First-principles data

Ba2SnF8 in C2/m; DFT (r2SCAN); single-crystal elastic constant C44 9.2 GPa; single-crystal elastic constant C55 32.8 GPa; single-crystal elastic constant C66 4.4 GPa; single-crystal elastic constant C15 -6.5 GPa; single-crystal elastic constant C25 11.4 GPa; single-crystal elastic constant C35 2.2 GPa
cubic Y2O3 in Ia-3, B on Y's site, site 8a at 0 0 0; hybrid DFT (HSE06); PL FWHM (300 K, electron capture, initial charge +1) 0.69 eV
C4H5ClN2O4 in P21/c; r2SCAN+rVV10; average net Bader charge per C atom 0.29 e; average net Bader charge per H atom 0.24 e; average net Bader charge per O atom -1.06 e; average net Bader charge per N atom -0.73 e; average net Bader charge per Cl atom 3.31 e
C4H8I4Sn in P-421c, +1% biaxial strain in the (110) plane; HSE06+D3; average volume per atom 19.9 Å³ per atom [lab value: unstrained C4H8I4Sn (P-421c): volume 19.25 Å³/atom (298 K, diffraction)]
C10H17N5O5 in P21; hybrid DFT (HSE06); calculated direct band gap 5.42 eV; calculated band gap in the presence of spin-orbit coupling 5.22 eV
AgAlS2 in P42/m; r2SCAN+D3(BJ); ΔE_f -0.82 eV per atom
Ba2AgInO4 in P4/mmm; DFT (r2SCAN); Pugh's ratio B/G 3.21; compressional wave velocity 4.46 km s⁻¹; shear wave velocity 2.09 km s⁻¹; average sound velocity 2.36 km s⁻¹; θ_D 265 K; lower limit of lattice thermal conductivity 0.69 W/m·K
C6H10N8O8Zn3 in P21/c; r2SCAN+rVV10; convex hull distance ΔE_hull 172 meV/atom; energy of cohesion 4.50 eV per atom; theoretical density 2.45 g cm⁻³